DFT results

rhombohedral NaBi₂ScO₆ (sodium bismuth scandium oxide) in R3 / HSE / calculated band-gap energy: 1.76 eV
hexagonal Mo-Ir compound MoIr₃ in P6₃/mmc / GGA-PBEsol / calculated band-gap energy: 0.00 eV
orthorhombic ordered In₄.₅Ga₀.₅Sn in Pmmm / r²SCAN / calculated band-gap energy: 0.00 eV
hexagonal V₄AuSiC₂ in P6̄m2 / HISS / calculated band-gap energy: 0.00 eV
cubic Ca₄Al₆O₁₂S in I4̄3m / HSE / calculated band-gap energy: 4.95 eV
rhombohedral Hg₂Zn₃S₄Se in R3m, on the lattice of Cd2Zn3S4Se / HSE / calculated band-gap energy: 1.35 eV
rhombohedral Pb₃Bi₂Se₆ (lead bismuth selenide) in R3̄m / HSE / calculated band-gap energy: 0.87 eV
tetragonal SrRh₄In₂Ge₄ (strontium rhodium indium germanide) in I4̄2m / HSE / calculated band-gap energy: 0.00 eV
monoclinic HfSnPt₂S₈ (hafnium tin platinum sulfide) in P2/m / HSE06@PBE / calculated band-gap energy: 1.55 eV
monoclinic MgAs₂O₆ in C2/m / HISS+SOC / calculated band-gap energy: 6.00 eV
rhombohedral Sc₂SeTe₂ in R3̄m, +0.8% biaxial strain in the (0001) plane / HSE / calculated band-gap energy: 0.95 eV
rhombohedral CuGaW₂O₆ (copper gallium tungsten oxide) in R3, +1.6% biaxial strain in the (0001) plane, other dimensions held / HISS / calculated band-gap energy: 0.00 eV
rhombohedral TiSnO₃ (titanium tin oxide) in R3̄ / HSE / calculated band-gap energy: 2.58 eV [measured: band gap 1.82 eV (powder, diffuse reflectance)]
monoclinic In₂SSe₂ in Cm / HSE / calculated band-gap energy: 1.16 eV
CsIn4Br5 in I4/m / HISS+SOC / calculated band-gap energy: 2.78 eV
monoclinic Ag-In-Ga compound Ag₂InGa₄ in C2/m / optB88-vdW / calculated band-gap energy: 0.00 eV
Sc-Pd-Ag compound Sc₄Pd₂Ag, (0001)-oriented film, about 15 Å thick (on the ordered crystal's own axes) / HSE / calculated band-gap energy: 0.00 eV
hexagonal Sc-Ti-Zn compound Sc₂TiZn₆ in P6/mmm / HSE / calculated band-gap energy: 0.00 eV
cubic Cu₆SnO₈ (copper tin oxide) in Fm3̄m / HSE / calculated band-gap energy: 2.49 eV
orthorhombic MgCdSSe in Pmc2₁ / DD-RSH-CAM / calculated band-gap energy: 3.38 eV
orthorhombic CsFeMoO₅ (cesium iron molybdenum oxide) in Pnma / r²SCANh / calculated band-gap energy: 3.66 eV
hexagonal ordered GaSe₀.₅S₀.₅ in P6₃mc / HSE06+D3 / calculated band-gap energy: 1.92 eV
orthorhombic Cu₂HgSiSe₂Te₂ in Fmm2 / GGA-PBEsol / calculated band-gap energy: 0.00 eV
RbK2SbCl6 in R3 / HSE / calculated band-gap energy: 4.53 eV